| compound | symmetry | functional | calculated band gap [eV] | experiment |
|---|---|---|---|---|
| rocksalt PbTe | - | HSE06 | 0.8 | band gap 0.19 eV (rock salt, 4 K, earlier experiment) |
| AlAcF6 | R-3m | HSE06 | 9.9 | - |
| L12 AlZr₃ | - | PBE+SOC | 0.0 | band gap 0 eV (a metal, no gap) |
| Rb₂SeCl₆ | Fm3̄m, no. 225 | DD-RSH-CAM with spin-orbit coupling | 4.2 | - |